DFT results

At the r2SCAN level, intermetallic Ba4Pd3Zn (Pmm2, orthorhombic) shows a cell volume per atom of 32.1 A^3/atom. According to r2SCAN+U, the chromium molybdenum fluoride CrMoF7 (P21, monoclinic) has a cell volume per atom of 13.7 A^3/atom. At the HSE06 level, KBiO3 (Cmcm) shows a cell volume per atom of 17.6 A^3/atom. At the rev-vdW-DF2 level, Bi2Sb4Se9 (P-1, triclinic) shows a cell volume per atom of 27.8 A^3/atom. According to MACE-MPA-0 (machine-learned potential), Ir4P4Te3S (R3, rhombohedral) has a cell volume per atom of 18.2 A^3/atom. According to r2SCAN+rVV10, AgCrP2Se6 (C2) has a cell volume per atom of 23.3 A^3/atom. According to r2SCAN, Sr8Cu3In4N5 (Immm) has a cell volume per atom of 22.4 A^3/atom. Measurements on Sr8Cu3In4N5 (Immm) find a volume of 22.43 Å³/atom (diffraction). At the r2SCAN level, the strontium cobalt nitride SrCoN (P42/mmc, tetragonal) shows a cell volume per atom of 16.9 A^3/atom. At the r2SCAN+rVV10 level, intermetallic CaAgBi (F-43m, cubic) shows a cell volume per atom of 27.2 A^3/atom. According to MACE-MPA-0+D3(BJ) (machine-learned potential), RhClI2 (C2/m, monoclinic) has a cell volume per atom of 28.8 A^3/atom. At the rigid-ion Morse (force field) level, Ca3SiO5 (I4/mcm, tetragonal) shows a cell volume per atom of 12.3 A^3/atom. Measurements on Ca3SiO5 (Cm) find a volume of 13.36 Å³/atom (diffraction). At the r2SCAN+U level, CdZnNi2Pt2O8 (C2221, orthorhombic) shows a cell volume per atom of 11.6 A^3/atom.